Computed values

| Crystal | Case | Method | Atomic volume [Å³/atom] | expt. |
|---|---|---|---|---|
| wurtzite SiC | at 6 GPa | PET-OMAD-S (machine-learned potential) | 10 | SiC (P63mc) at ambient pressure: volume = 10.34 Å³/atom (diffraction) |